Simulation summary

Ga4Se3S [P63mc], S vacancy, in the growth that favours it most
functional: r²SCAN+rVV10 with HSE06 band edges
defect formation energy of the 0 charge state for EF at the valence band edge: 1.88 eV
defect formation energy of the -1 charge state for EF at the valence band edge: 3.02 eV
defect formation energy of the -2 charge state for EF at the valence band edge: 4.22 eV

orthorhombic LaScO₃(100) on top of cubic AlP(110)
functional: r²SCAN+rVV10
work of separation (WoS): 1.92 J m⁻²
shortest nearest-neighbor distance across the interface: 1.78 Å
dipole potential step across the interface: -1.48 eV

CaLaRh2Al4 [Amm2]
functional: r2SCAN
nearest-neighbour bond length d(Rh–Al): 2.52 Å
nearest-neighbour bond length d(La–Rh): 2.75 Å
nearest-neighbour bond length d(Ca–Rh): 2.82 Å

SrCu₂Se₂ [P3̄m1, No. 164]
functional: r²SCAN shifted to the HSE06 gap
static refractive index n(0): 2.72
ε∞: 7.40
real refractive index (589 nm): 3.03
birefringence in the long-wavelength limit: 0.017
birefringence value (Δn) at λ = 589 nm: 0.062
photon energy hν at the 1 per micron onset of direct absorption: 1.71 eV

Ti4FeIr3 [I4/mmm]
functional: r2SCAN
remark: metallic, and in good metals electrons carry most of the heat
bulk-to-shear modulus ratio: 3.32
compressional wave velocity: 5.10 km s⁻¹
S-wave velocity VS: 2.37 km s⁻¹
vm: 2.67 km s⁻¹
θ_Debye: 325 K
lower limit of lattice thermal conductivity: 0.92 W/m-K

La₆ZrO₁₂ [R3̄, No. 148]
functional: r2SCAN
magnetization: 0.075 T
spin polarisation P(EF): -99 %

Zr6TiNb [I4/mmm]
functional: r2SCAN
g(EF): 1.40 per eV per atom

(010)-oriented Co₃In₂Sn₂ surface [Immm, No. 71]
functional: r2SCAN
surface energy per unit area: 0.97 J m⁻²

KLaS₂ [R3̄m, No. 166]
functional: r²SCAN+rVV10
unsigned quadrupole coupling constant (QCC) of La: 28.7 MHz
highest pure quadrupole resonance frequency of lanthanum: 6.15 MHz
S-site Vzz: 0.31 ×10²¹ V/m²
ηQ(S): 0.00
unsigned quadrupole coupling constant (QCC) of S: 0.526 MHz
highest pure quadrupole resonance frequency of sulfur: 0.263 MHz

BeGeN₂ [I4̄2d, No. 122]
functional: HSE06
computed lowest direct bandgap: 4.51 eV
computed Eg^SOC: 4.46 eV
expt.: BeGeN2 (Pmc21): band gap = 4.9 eV (powder, diffuse reflectance)

Ti₄VRu₃ [Pmmm, No. 47]
functional: r2SCAN
V-site Vzz: -2.40 ×10²¹ V/m²
ηQ(V): 0.23
unsigned quadrupole coupling constant (QCC) of V: 3.02 MHz
highest pure quadrupole resonance frequency of vanadium: 0.643 MHz

LaNiAl₃ [I4mm, No. 107]
functional: SOGGA
lowest optical phonon frequency at Γ (imaginary shown as negative): 103.2 cm^-1

K2NiF4-type Rb₂MgF₄ [I4/mmm, No. 139]
functional: HSE06
cell length a: 4.083 Å
unit-cell parameter c: 13.90 Å
ρ_calc: 3.888 g/cm3
mean distance to the closest neighbouring atom: 2.264 Å
shortest Mg nearest-neighbour distance: 1.998 Å
maximum distance from Mg to its first-shell neighbors: 2.041 Å
expt.: a = 4.055, c = 13.79 Å (K2NiF4 type)

ordered In₀.₅Al₀.₅Te [R3m, No. 160]
functional: r²SCAN+rVV10
magnetic moment per atom: 0.00 μB per atom

(102)-oriented BaAg₆Sn₂ surface [P4/mmm, No. 123]
functional: the study of adsorption in HSE06 (starting from r²SCAN+rVV10's structures)
adsorption energy E_ads of H at the HSE06 level: 0.05 eV

AgHg₂BSe₄ [I4̄, No. 82]
functional: G0W0 from HSE06 with spin-orbit coupling
E_inv (G0W0, negative for inverted bands): 0.85 eV
energy margin of the class assignment at the G0W0 level: 0.85 eV